Computed values

HSE06 gives tetragonal Ba₂HfTiO₆ [No. 99] a theoretical VBM–CBM gap of 4.0 eV. As measured, BaHf0.5Ti0.5O3 (alloy, amorphous) has an optical gap of 4.6 eV (film, direct allowed transition fit, spectroscopic ellipsometry).

HSE06 predicts that C12H16Cl4N2O6Pd [P-1] has a theoretical VBM–CBM gap of 3.1 eV.

HSE06 predicts that tetragonal Ba₂TeF₂ [No. 139] has a theoretical VBM–CBM gap of 3.2 eV.

HSE06 predicts that Rb3LaAc2Te6 [C2/m] has a theoretical VBM–CBM gap of 2.4 eV.

r2SCAN+U+rVV10 predicts that TlMn2SbCl8 [C2/m] has a theoretical VBM–CBM gap of 2.6 eV.

WC+U predicts that tetragonal Ac₂CrAlO₆ [No. 123] (remark: not the ground state) has a theoretical VBM–CBM gap of 2.7 eV.

HSE06 predicts that monoclinic Y₆SiTe₅ [No. 12] has a theoretical VBM–CBM gap of 0.0 eV.

HSE06 gives trigonal ZnInSbF₆ [No. 143] a theoretical VBM–CBM gap of 3.6 eV.

rev-vdW-DF2 gives monoclinic Bi₂Si₂O₇ [No. 12] (at a pressure of 12 GPa) a theoretical VBM–CBM gap of 2.9 eV.

r2SCAN+U gives trigonal Pb₃Mn₂PaO₉ [No. 164] a theoretical VBM–CBM gap of 0.0 eV.

HSE06 predicts that orthorhombic SrBi₂F₁₁ [No. 72] has a theoretical VBM–CBM gap of 0.0 eV.

HSE06 gives rhombohedral ordered Ba₀.₅Sr₀.₅Cl₂ [No. 166] a theoretical VBM–CBM gap of 6.7 eV.

SCAN+rVV10 gives monoclinic RuBiSb(010) [No. 14] (10.2 Å thick layer) a theoretical VBM–CBM gap of 0.0 eV.

HSE06 predicts that monoclinic CeCrP₂N₆ [No. 15] has a theoretical VBM–CBM gap of 0.6 eV.

r2SCAN+rVV10 gives Sr3As4 [Fdd2] a theoretical VBM–CBM gap of 0.8 eV.

HSE06 predicts that orthorhombic Ag₂CdZrSSe₃ [No. 38] has a theoretical VBM–CBM gap of 1.5 eV.

HSE06 gives triclinic (HCl)(Cl₂) [No. 2] a theoretical VBM–CBM gap of 4.0 eV.

r2SCAN+rVV10 gives rhombohedral MgCdCa₂O₄ [No. 160] a theoretical VBM–CBM gap of 1.9 eV.

HSE06@PBE gives Ba2BiTaO6 [R-3] (at 6 GPa) a theoretical VBM–CBM gap of 3.5 eV. When Ba2BiTaO6 (R-3) is measured, the band gap is 3.2 eV (film, 40 nm, optical absorption).

r2SCAN+rVV10 predicts that TlNpH2Br8 [P-1] has a theoretical VBM–CBM gap of 1.0 eV.

r2SCANh gives monoclinic Cu₂CoIrS₄ [No. 6] (remark: doubtful) a theoretical VBM–CBM gap of 1.5 eV.

HSE06 gives triclinic (NH₄)₂TiP₄O₁₃ [No. 2] a theoretical VBM–CBM gap of 4.8 eV.

HSEsol gives tetragonal CdPb₄S₅ [No. 139] (same cell size and shape as CdPb₄Se₅) a theoretical VBM–CBM gap of 1.6 eV.

HSE06 predicts that LiBO2 [I-42d] has a theoretical VBM–CBM gap of 9.2 eV. Measurements on LiBO2 (P21/c) find an optical gap of 7.56 eV (vacuum-UV transmission cutoff).